Computed values

Task: estimate the optB88-vdW result for otavite (CdCO3) (R-3c) (+1.5% uniaxial strain along [0001]).
Answer: strain-induced change in total energy 0.431 meV per atom and applied uniaxial stress (σ > 0 for tension) 0.811 GPa

Q: What does PBEsol give for calcium dichloride (CaCl2) (Fm-3m, cubic)?
A: The G_VRH is 15.10 GPa, the Young's modulus E in the Hill approximation is 40.68 GPa, the elastic stiffness constant C11 is 95.81 GPa, the elastic stiffness constant C12 is 18.44 GPa and the elastic stiffness constant C44 is 7.06 GPa.

Task: estimate the PET-MAD-S 1.6 (machine-learned potential) result for Y4As2Se3 (P-6m2, hexagonal).
Answer: average volume per atom 28.0 Å^3/atom

Q: What does PBEsol give for rock salt scandium monoantimonide?
A: The lattice parameter a is 5.809 Å, the calculated density is 5.650 g/cm³ and the average distance from each atom to its closest neighbor is 2.904 Å.
Measurements on ScSb (Fm-3m) find a = 5.86 Å (rock-salt).

Task: estimate the LDA result for Ta2B (P-3m1).
Answer: density of states within about 0.2 eV of the Fermi energy 0.699 states/eV per atom and mean carrier speed at the Fermi energy 4.006 10⁵ m/s

Task: estimate the r²SCAN result for an Al_C center in MoCSi (I4mm, tetragonal) (substituted fraction x = 1/9).
Answer: lattice parameter a 2.983 Å, lattice parameter c 8.679 Å, average of the 4 shortest interatomic distances from the doping site 2.563 Å and volumetric strain based on volume per atom 2.553 %

Task: estimate the PBEsol0 result for ordered CdSe0.25Te0.75 (P-4m2, tetragonal) (at the lattice parameters of Hg4SeTe3).
Answer: theoretical smallest direct gap 1.840 eV

Task: estimate the HSEsol result for ordered Hf0.75Ti0.25O2 (I-42m, tetragonal).
Answer: theoretical smallest direct gap 5.170 eV

Task: estimate the PBEsol result for A15 V3Ge (Pm-3n, cubic).
Answer: average volume per atom 13.0 Å^3/atom
When it is measured, the volume is 13.61 Å³/atom (diffraction).

Task: estimate the PBEsol result for K2MgI4 (I4/mmm) (remark: without LO-TO splitting).
Answer: highest Γ-point phonon frequency 197 cm⁻¹

Task: estimate the r²SCAN result for Ba2Pt4CuSn (I-42m, tetragonal).
Answer: calculated density 11.20 g/cm³, signed distance to the hull of all other phases (positive above) 504 meV per atom, cohesion energy 4.49 eV per atom and density of states at the Fermi energy 0.30 per eV per atom

Task: estimate the r2SCAN+D4 result for zavaritskite (BiOF) (P4/nmm).
Answer: wavenumber of the lowest optical phonon at the Γ point 30 cm⁻¹ and maximum zone-center phonon frequency with LO-TO splitting 589 cm⁻¹

Q: What does LDA give for HfSeS (P3m1, trigonal)?
A: The formation enthalpy is -1.47 eV per atom.

Task: estimate the HSE06 result for calcium hexafluoroplumbate(IV) (CaPbF6) (R-3, rhombohedral).
Answer: theoretical direct gap Eg^dir 5.99 eV

Q: What does PBE+D4 give for a sheet of ordered InTe0.5Se0.5 (R3m, rhombohedral) (2 layers thick)?
A: The cleavage energy is 0.32 J/m².

Q: What does revPBE give for lanthanum aluminum germanide (LaAlGe) (I41md, tetragonal) ((001) biaxial strain, ε∥ = +3.6%, ε⊥ = 0)?
A: The theoretical E_gap is 0.00 eV.
As measured, unstrained LaAlGe (body-centred tetragonal, LaPtSi type, I41md) has a band gap of 0 eV (metallic, no gap).

Task: estimate the r²SCAN result for Ba2Sn (Pnma, orthorhombic).
Answer: calculated density 4.90 g/cm³, signed distance to the hull of all other phases (positive above) -64 meV per atom and cohesion energy 3.21 eV per atom

Q: What does r2SCAN+rVV10 give for Zr2TiSe2S4 (P-3m1, trigonal)?
A: The theoretical direct gap Eg^dir is 0.34 eV.

Q: What does r²SCAN give for rock salt yttrium monoarsenide ((001) biaxial strain, ε∥ = -4.5%, ε⊥ = 0)?
A: The strain-induced change in total energy is 78.77 meV per atom and the average in-plane stress (tensile positive) is -12.88 GPa.

Q: What does GFN1-xTB (tight binding) give for cubic boron monophosphide (+1% [111] uniaxial strain)?
A: The theoretical smallest direct gap is 3.018 eV.
In the lab, BP (F-43m) shows a smallest direct gap of 4.25 eV (film, photo- and electroreflectance).

Task: estimate the PBE+D3(BJ) result for ZnSiN2 (P3m1) (-1% biaxial strain in the (10-10) plane).
Answer: average volume per atom 10.4 Å^3/atom

Q: What does r2SCAN+rVV10 give for In2S3 (I41/amd)?
A: The min. optical phonon freq. is 39 cm⁻¹ and the maximum zone-center phonon frequency with LO-TO splitting is 372 cm⁻¹.

Task: estimate the PBEsol result for cubic perovskite CaPdH3.
Answer: logarithmic average phonon frequency ω_log 68.4 meV and twice the first moment of the Eliashberg function α²F(ω) 2250 meV²

Q: What does r²SCAN give for MoNbSi (P3m1)?
A: The frequency of the lowest Γ-point optical mode (negative values denote imaginary frequencies) is 124.5 cm⁻¹.

Task: estimate the PBE+D3(BJ) result for famatinite-type Cu3SbSe4.
Answer: theoretical E_gap 0.00 eV
In the lab, Cu3SbSe4 (I-42m) shows a band gap of 0.31 eV (298 K).

Q: What does PBE give for Ir4PtBe7 (P4/mmm, tetragonal)?
A: The calculated density is 13.39 g/cm³, the signed distance to the hull of all other phases (positive above) is -39 meV per atom, the cohesion energy is 5.69 eV per atom and the density of states at the Fermi energy is 0.28 per eV per atom.

Task: estimate the r²SCAN result for ThPb (Fm-3m, cubic).
Answer: calculated density 10.71 g/cm³, signed distance to the hull of all other phases (positive above) -2 meV per atom, cohesion energy 4.86 eV per atom and density of states at the Fermi energy 0.24 per eV per atom
Experiment gives ThPb (tetragonal, related to α-ThSi2, I41/amd) a density of 12.51 g/cm³ (X-ray density, X-ray powder diffraction).

Q: What does an independent-particle absorption spectrum (r2SCAN, shifted to G0W0's gap) give for TiNbSbO6 (C2, monoclinic) (gap: G0W0, wavelength: 589, thickness: 500)?
A: The theoretical blueshift of the optical absorption onset from the electronic band gap is 0.03 eV, the real part of the complex refractive index at 589 nm is 2.39 and the birefringence at 589 nm is 0.096.

Task: estimate the PBEsol result for zinc-blende BeSe (F-43m) (at 8 GPa).
Answer: G_VRH 59.16 GPa, Young's modulus E in the Hill approximation 150.5 GPa, elastic stiffness constant C11 163.9 GPa, elastic stiffness constant C12 82.88 GPa and elastic stiffness constant C44 76.26 GPa

Task: estimate the PET-OMat-S (machine-learned potential) result for rock salt strontium monotelluride ((111) plane strained biaxially by +3.6%).
Answer: strain-induced change in total energy 15.94 meV per atom and average in-plane stress (tensile positive) 1.801 GPa

Task: estimate the r2SCAN+SOC result for Mo2ZrTiN4 (P4mm, tetragonal) (remark: doubtful: it includes the strain energy of another functional's geometry).
Answer: formation enthalpy -1.04 eV per atom

Task: estimate the PBEsol result for AgCuIn2 (P3m1, trigonal).
Answer: theoretical E_gap 0.00 eV